First-principles data

Compound & Symmetry & Case & measured & Method & Remark & Result \\
\hline
RbNaCdSe2 & P3m1 & - & - & r2SCAN+rVV10 & - & modulus of the sodium nuclear quadrupole coupling e²Qq/h 2.57 MHz; max. NQR freq. (Na) 1.29 MHz; cadmium electric field gradient (V_zz) -5.92 ×10²¹ V/m²; electric field gradient asymmetry η at the cadmium nucleus 0.00 \\
MgGeP2 & I-42d & Mg on Ge's site, in the growth that favours it most & - & r2SCAN with HSE06 band edges & further charges may be stable & defect formation energy at mid-gap 1.75 eV \\
ScNi2Ga & Fm-3m & - & - & r2SCAN & - & superconducting energy gap 0.076 meV; superconducting London penetration depth 44 nm; ξ 970 nm; γ (with electron-phonon mass enhancement) 7.9 mJ/(K² mol of formula units); density of states at the Fermi level for both spins 0.58 per eV per atom; plasma energy ħω_p 5.4 eV \\
cesium copper plutonium iodide Cs2CuPuI6 & No. 12 & - & - & r2SCAN+rVV10 & - & hull distance 29 meV per atom; cohesive energy E_c 3.14 eV atom⁻¹; ρ 5.27 g/cc; formation energy per atom including spin-orbit coupling -1.303 eV atom⁻¹ \\
NiPSe3 & No. 148 & - & - & r2SCAN+rVV10 & - & largest magnetic moment from the spin density integrated over an atomic sphere 1.32 Bohr magnetons \\
CoTeMoO6 & P21212 & - & volume = 12.94 Å³/atom (150 K, diffraction) & rVV10 & not the ground state & V/N 13 Å^3/atom \\
NaSbP2Se6 & P21 & - & - & r2SCAN+rVV10 & - & G-modulus 9 GPa; Young's modulus 23 GPa \\
Mg2SSe & No. 122 & - & - & r2SCAN & - & ρ 2.726 g/cc; mean nearest-neighbour (NN) spacing 2.483 Å; lattice constant a 5.798 Å; unit-cell parameter c 11.57 Å; shortest Mg–X distance (X any atom) 2.456 Å \\
hafnium zirconium tin sulfide HfZrSn2S8 & No. 10 & 1 + 1 superlattice & - & r2SCAN+D3(BJ) & - & computed electronic band gap 0.4 eV \\
GdNi12B6 & Cmc21 & - & - & r2SCAN & - & 5d-projected local density of states at the Fermi level per eV per gadolinium atom 0.46; 4f-projected local density of states at the Fermi level per eV per gadolinium atom 0.030; 3d-projected local density of states at the Fermi level per eV per nickel atom 0.48; 2p-projected local density of states at the Fermi level per eV per boron atom 0.24 \\
wurtzite InP & - & - & InP (P63mc): band gap = 1.42 eV (nanostructure, 300 K, photoluminescence) & RS-DDH & - & computed electronic band gap 1.2 eV \\
C8H17N5O2 & No. 2 & - & - & r2SCAN+rVV10 & - & hull distance 111 meV per atom; cohesive energy E_c 4.39 eV atom⁻¹; ρ 1.38 g/cc \\
BiInTeS2 & No. 11 & - & - & r2SCAN & - & r²SCAN energy gap without spin-orbit interaction 1.29 eV \\
skutterudite EuRu4Sb12 & - & - & Debye temperature = 262 K (filled skutterudite, single crystal, calorimetric, fitted together with an Einstein mode) & r2SCANh & - & θ_Debye 292 K \\
ScCo2BSi & No. 42 & - & - & BLYP & - & V/N 12 Å^3/atom \\
C6H8MnN8O4 & No. 58 & - & - & HSE06 & - & computed E_g^dir 3.50 eV \\
chalcopyrite MgSnSb2 & - & - & - & HSE06 & - & computed electronic band gap 1.0 eV \\
intermetallic Ni2IrZn4 & No. 139 & - & - & r2SCAN & - & modulus of the zinc nuclear quadrupole coupling e²Qq/h 25.8 MHz; max. NQR freq. (Zn) 6.82 MHz \\
Ba2MgAl7 & P-4m2 & on the lattice of Ba2ZnAl7 & - & HSE06 & - & computed electronic band gap 0.0 eV \\
thulium magnesium indium bromide TmMgInBr6 & No. 163 & - & - & r2SCAN+rVV10 & - & V/N 33 Å^3/atom \\
lithium scandium iodide LiScI4 & No. 12 & 2D sheet, 1 layer & - & rVV10 & - & energy of cleavage 0.3 J m-2 \\
indium sulfide In2S3 & No. 9 & - & In2S3 (beta, I41/amd): highest zone-centre phonon = 368 cm⁻¹ (300 K, Raman) & r2SCAN+rVV10 & without LO-TO splitting & ω_max(Γ) 355 1/cm \\
zinc cadmium oxide Zn3CdO4 & No. 47 & - & Zn3CdO4 (alloy, P63mc): band gap = 2.46 eV (film, near-band-edge luminescence) & HSE06 & - & computed lowest direct band-gap energy E_dir 1.819 eV \\
intermetallic MoPdPt & No. 59 & - & - & r2SCAN & - & modulus of the palladium nuclear quadrupole coupling e²Qq/h 53.5 MHz; max. NQR freq. (Pd) 15.2 MHz \\